Simulation summary

hcp Cd
functional: r2SCAN+rVV10
G_iso: 26.4 GPa
polycrystalline Young's modulus E: 68.3 GPa
orientation-averaged Poisson's ratio: 0.292
C11: 136 GPa
C12: 50.8 GPa
C13: 37.4 GPa
expt.: shear modulus = 24 GPa (polycrystal, 298 K), Young's modulus = 55.2 GPa (hexagonal), Poisson's ratio = 0.3 (isotropic), C11 = 121 GPa (hcp, single crystal), C12 = 39.72 GPa (hcp, single crystal, 300 K, adiabatic), C13 = 39.9 GPa (hexagonal, single crystal, 300 K)

rock-salt KF
functional: HSE06
G_iso: 17.8 GPa
polycrystalline Young's modulus E: 45.0 GPa
orientation-averaged Poisson's ratio: 0.264
C11: 65.5 GPa
C12: 14.9 GPa
C13: 14.9 GPa
expt.: shear modulus = 16.41 GPa (rock salt, 300 K, Hill average of single-crystal constants, ultrasonic pulse), Young's modulus = 41 GPa, Poisson's ratio = 0.274 (298 K), C11 = 64.8 GPa (single crystal, 300 K), C12 = 15.2 GPa (cubic, single crystal, 295 K)

B4C (No. 8)
functional: HSE06
G_iso: 214 GPa
polycrystalline Young's modulus E: 501 GPa
orientation-averaged Poisson's ratio: 0.169
expt.: B4C (R-3m): shear modulus = 185 GPa (298 K), Young's modulus = 450 GPa, Poisson's ratio = 0.21 (reinforcement particles)

hcp Tm
functional: optB86b-vdW
G_iso: 32.0 GPa
polycrystalline Young's modulus E: 78.7 GPa
orientation-averaged Poisson's ratio: 0.229
C11: 91.3 GPa
C12: 28.2 GPa
C13: 25.1 GPa
expt.: shear modulus = 30.5 GPa (hexagonal), Young's modulus = 75 GPa, Poisson's ratio = 0.217 (hcp), C11 = 92.5 GPa (ultrasonic velocities at room temperature), C12 = 33.5 GPa (ultrasonic velocities at room temperature)

cubic RbBH4 (No. 216)
functional: vdW-DF-cx
G_iso: 8.05 GPa
polycrystalline Young's modulus E: 20.0 GPa
orientation-averaged Poisson's ratio: 0.241
C11: 32.9 GPa
C12: 2.9 GPa
C13: 2.9 GPa

cubic perovskite KMnF3 (Pm-3m)
functional: rVV10
G_iso: 28.1 GPa
polycrystalline Young's modulus E: 74.3 GPa
orientation-averaged Poisson's ratio: 0.321
C11: 120 GPa
C12: 43.7 GPa
C13: 43.7 GPa
expt.: shear modulus = 32.5 GPa (VRH average of elastic constants of Aleksandrov et al.), Poisson's ratio = 0.294 (perovskite, single crystal, 298 K, Hill average of single-crystal constants, ultrasonic pulse), C11 = 115.3 GPa (perovskite, 293 K, sound velocity), C12 = 40.5 GPa (perovskite, single crystal, 298 K, Brillouin light scattering)

Ge
functional: revPBE+D3
G_iso: 49.0 GPa
polycrystalline Young's modulus E: 117 GPa
orientation-averaged Poisson's ratio: 0.197
C11: 111 GPa
C12: 41.2 GPa
C13: 41.2 GPa
expt.: shear modulus = 54.5 GPa (isotropic aggregate from single-crystal elastic constants), Young's modulus = 133 GPa (single crystal, 298 K, whisker, along its axis), Poisson's ratio = 0.207 (isotropic average of measured elastic constants), C11 = 129 GPa (single crystal, 300 K), C12 = 48.3 GPa (single crystal, 298 K, adiabatic)

Fe5Y3O12 (No. 230)
functional: B3LYP
G_iso: 76.4 GPa
polycrystalline Young's modulus E: 197 GPa
orientation-averaged Poisson's ratio: 0.289
C11: 256 GPa
C12: 105 GPa
C13: 105 GPa
expt.: shear modulus = 77.4 GPa (garnet, 298 K, Hill average of single-crystal stiffnesses), Young's modulus = 200 GPa (microwave ferrite substrate), Poisson's ratio = 0.29, C11 = 268 GPa (garnet, 298 K), C12 = 110.6 GPa (298 K, ultrasonic velocities)

orthorhombic BeSiN2
functional: r2SCAN+rVV10
G_iso: 188 GPa
polycrystalline Young's modulus E: 447 GPa
orientation-averaged Poisson's ratio: 0.187
C11: 530 GPa
C12: 127 GPa
C13: 80.6 GPa

Zr2SnC MAX phase (P63/mmc)
functional: B3LYP
G_iso: 79.2 GPa
polycrystalline Young's modulus E: 195 GPa
orientation-averaged Poisson's ratio: 0.234
C11: 227 GPa
C12: 79.4 GPa
C13: 66.3 GPa
expt.: Young's modulus = 178 GPa

hcp Hf
functional: r2SCAN
G_iso: 62.0 GPa
polycrystalline Young's modulus E: 157 GPa
orientation-averaged Poisson's ratio: 0.264
C11: 192 GPa
C12: 72.5 GPa
C13: 65.5 GPa
expt.: shear modulus = 55.8 GPa (polycrystal, 293 K), Young's modulus = 141 GPa (293 K), Poisson's ratio = 0.289 (hcp), C11 = 190.1 GPa (single crystal), C12 = 77.2 GPa (α, hcp, single crystal, 298 K, adiabatic), C13 = 66.1 GPa (α, hcp, single crystal, 298 K, adiabatic)

half-Heusler CoTiSb
functional: vdW-DF3-opt2
G_iso: 77.2 GPa
polycrystalline Young's modulus E: 197 GPa
orientation-averaged Poisson's ratio: 0.279
C11: 271 GPa
C12: 88.2 GPa
C13: 88.2 GPa
expt.: Young's modulus = 196 GPa (half-Heusler, polycrystal, PEM)

skutterudite CoAs3
functional: LDA
G_iso: 96.3 GPa
polycrystalline Young's modulus E: 234 GPa
orientation-averaged Poisson's ratio: 0.217
C11: 288 GPa
C12: 62.8 GPa
C13: 62.8 GPa

cubic W2ZrO8 (No. 198)
functional: optB86b-vdW
G_iso: 29.7 GPa
polycrystalline Young's modulus E: 80.7 GPa
orientation-averaged Poisson's ratio: 0.356
C11: 145 GPa
C12: 68.1 GPa
C13: 68.1 GPa
expt.: C11 = 161.8 GPa (0 K, resonant ultrasound), C12 = 75.5 GPa (0 K, resonant ultrasound)

AlSrLiF6 (LiSAF)
functional: B3LYP
G_iso: 31.3 GPa
polycrystalline Young's modulus E: 80.2 GPa
orientation-averaged Poisson's ratio: 0.282
C11: 100 GPa
C12: 36.5 GPa
C13: 44.0 GPa
expt.: Young's modulus = 109 GPa (trigonal, 300 K)

body-centered orthorhombic BeH2
functional: PBE+D3
G_iso: 29.2 GPa
polycrystalline Young's modulus E: 65.6 GPa
orientation-averaged Poisson's ratio: 0.124
C11: 59.1 GPa
C12: 2.4 GPa
C13: 3.0 GPa